Simulation summary

Task: estimate the GGA-PBEsol result for the potassium erbium sulfide KErS₂ (space group No. 194).
Answer: volume 24.8 Å³/atom
Experiment gives KErS2 (R-3m) a volume of 25.17 Å³/atom (296 K, diffraction).

Q: What does r2SCAN+rVV10 give for Sr2Ag2Hg2Nb3O10 (space group Cmmm)?
A: The volume is 15.3 Å³/atom.

Q: What does r2SCAN meta-GGA give for Pd14GaSi (space group P4/mmm)?
A: The volume is 14.7 Å³/atom.

Task: estimate the r2SCAN meta-GGA result for intermetallic WNiCu₂ (space group No. 129).
Answer: volume 12.3 Å³/atom

Q: What does r2SCAN meta-GGA give for BaSr2(PO4)2 (space group R-3m)?
A: The volume is 13.3 Å³/atom.

Q: What does GGA-PBEsol give for In3Au6BiSb2 (space group P1)?
A: The volume is 21.7 Å³/atom.

Task: estimate the GGA-PBEsol result for rhombohedral silver bismuth selenide (at 6 GPa).
Answer: volume 22.1 Å³/atom
Experimentally, AgBiSe2 (R-3m) at ambient pressure has a volume of 24.77 Å³/atom (diffraction).

Q: What does r2SCAN meta-GGA give for Zr10MnSb5 (space group I422)?
A: The volume is 21.8 Å³/atom.

Q: What does r2SCAN+rVV10 give for the sodium protactinium neptunium telluride Na₂PaNpTe₄ (space group No. 10)?
A: The volume is 32.0 Å³/atom.

Task: estimate the MS2 result for intermetallic TiRuPtAl (space group No. 216).
Answer: volume 14.2 Å³/atom

Task: estimate the r2SCAN meta-GGA result for Y4Ni2C5 (space group Pmm2).
Answer: volume 14.2 Å³/atom

Q: What does GGA-PBEsol give for intermetallic YSc₂Al₆ (space group No. 191)?
A: The volume is 18.9 Å³/atom.

Task: estimate the r2SCAN meta-GGA result for the lithium silver neptunium selenide LiAg₂NpSe₄ (space group No. 10).
Answer: volume 22.5 Å³/atom

Q: What does r2SCAN+rVV10 give for intermetallic Sr₂CaAg (space group No. 99)?
A: The volume is 38.2 Å³/atom.

Task: estimate the GGA-PBEsol result for NaLi2AgI4 (space group I-42m) (-3% uniaxial strain along [110]).
Answer: volume 34.7 Å³/atom

Task: estimate the r2SCAN meta-GGA result for intermetallic La₃Ru₃Zn (space group No. 11).
Answer: volume 22.4 Å³/atom

Task: estimate the DFT-LDA result for 2H-tungsten disulfide (+1.5% uniaxial strain along [11-20]).
Answer: volume 17.3 Å³/atom
As measured, unstrained WS2 (P63/mmc) has a volume of 17.68 Å³/atom (diffraction).

Q: What does r2SCAN meta-GGA give for strontium hexafluorosilicate (space group No. 132)?
A: The volume is 12.6 Å³/atom.

Task: estimate the r2SCAN meta-GGA result for Sr2Al7Sn (space group P-4m2).
Answer: volume 23.4 Å³/atom

Task: estimate the r2SCAN+rVV10 result for AuTeSe (space group No. 156).
Answer: volume 23.1 Å³/atom

Task: estimate the r2SCAN+D4 result for IrSb3 (space group Im-3).
Answer: volume 25.1 Å³/atom
In the lab, it shows a volume of 24.73 Å³/atom (diffraction).

Q: What does r2SCAN+rVV10 give for Cr2CuAs2 (space group P21/m)?
A: The volume is 15.5 Å³/atom.

Task: estimate the r2SCAN+D3(BJ) result for Sc₂Y₃SiTe₅ (space group No. 12).
Answer: volume 29.1 Å³/atom

Q: What does r2SCAN meta-GGA give for intermetallic Sr₆Rh₂Pd (space group No. 162)?
A: The volume is 36.7 Å³/atom.

Task: estimate the GGA-PBEsol result for BaGeAs₂O₈ (space group No. 12) (-2% biaxial strain in the (001) plane).
Answer: volume 13.5 Å³/atom

Task: estimate the r2SCAN+rVV10 result for the chromium iron arsenide CrFe₃As₃ (space group No. 12).
Answer: volume 15.1 Å³/atom

Task: estimate the vdW-DF3-opt2 result for Rb₂TeF₄Br₂ (space group No. 139).
Answer: volume 27.3 Å³/atom

Q: What does MEAM (force field) give for intermetallic Pt₇Ni₅ (space group No. 25) (+1% biaxial strain in the (010) plane)?
A: The volume is 13.6 Å³/atom.

Task: estimate the r2SCAN meta-GGA result for LiSm3SiTe3S4 (space group P63).
Answer: volume 24.8 Å³/atom

Task: estimate the r2SCAN meta-GGA result for the strontium iridium germanide Sr₃Ir₂Ge₂ (space group No. 57).
Answer: volume 24.2 Å³/atom

Task: estimate the r2SCAN meta-GGA result for hauerite (MnS2) (space group Pa-3).
Answer: volume 18.6 Å³/atom
Experimentally, MnS2 (Pa-3) has a volume of 18.76 Å³/atom (diffraction).

Task: estimate the r2SCAN meta-GGA result for intermetallic Zr₅Co₂Ga (space group No. 140).
Answer: volume 18.9 Å³/atom